Calculated properties

## Y₆BiS₄ (Cmcm, #63)
DFT-r2SCAN results
absorption cross section per particle volume (C_abs/V) for a small sphere immersed in water, 400 to 700 nm: 33 μm²/μm³
absorption cross section per particle volume (C_abs/V) for a small sphere immersed in water, 700 to 1350 nm: 7.2 μm²/μm³

## Bi2Sb2SeSTe4, sheet
HSEsol results
computed bandgap energy: 1.10 eV

## MnPt₂Zn₈ (Immm, #71)
DFT-PBEsol results
remark: not the ground state; without LO-TO splitting
ω_max(Γ): 249 cm⁻¹

## Ti2Nb2C3 (C2/m)
DFT-r2SCAN results
theoretical density: 6.25 g/cm3
formation energy with respect to competing phases: 11 meV atom⁻¹
atomisation energy per atom: 7.25 eV/atom
density of states at the Fermi level: 0.32 per eV per atom

## Tl₂ZnGeS₄ (I4̄2m, #121), fixed Tl₂CdGeS₄ cell
evGW0@PBEsol results
computed minimum vertical band gap: 1.840 eV

## magnesium pyrosulfate (MgS₂O₇) (P1̄, #2), substitutional lithium impurity at the magnesium site (LiMg), Wyckoff site 1a, x = 0, y = 0, z = 0
DFT-HSE06 results
remark: further charges may be stable
transition level ε(-/0) measured from the VBM: 0.78 eV
transition level ε(-/0) measured down from the CBM: 7.08 eV

## Sr₃IrN₃ (P6₃/m, #176), neutral missing strontium atom (VSr), 28-atom supercell
DFT-r2SCAN results
mean density of states in a window of roughly ±0.4 eV centred on E_F: 0.608 states/eV per atom

## Ca₃BiTe₄ (I4/mmm, #139)
r2SCAN+rVV10 results
imaginary dielectric function ε_2 (interband only) at 3 eV: 3.8
imaginary dielectric function ε_2 (interband only) at 5 eV: 8.2

## cadmium hexacyanoosmate(II) (Cd₂Os(CN)₆) (P3̄1m, #162), holes in the valence band
HSE06+SOC results
Seebeck coefficient at 900 K and a carrier concentration of 1e+18 cm⁻³: 716 μV K⁻¹
Seebeck coefficient at 900 K and a carrier concentration of 1e+19 cm⁻³: 518 μV K⁻¹
Seebeck coefficient at 900 K and a carrier concentration of 1e+20 cm⁻³: 322 μV K⁻¹
Seebeck coefficient at 900 K and a carrier concentration of 1e+21 cm⁻³: 142 μV K⁻¹

## Pm-3m FeNi3(110) on F-43m BeS(110)
r2SCAN+rVV10 results
remark: this method failed a lab check: work of separation
interface separation energy: 1.92 J m⁻²

## ScCoAs₂ (P4/nmm, #129)
DFT-r2SCAN results
saturation magnetization: 0.12 T
spin polarisation at the Fermi level: 34 %

## Ni3Ti-type ZrPd₃
DFT-PBEsol results
volume: 15.6 Å^3/atom
measured: volume = 15.74 Å³/atom (diffraction)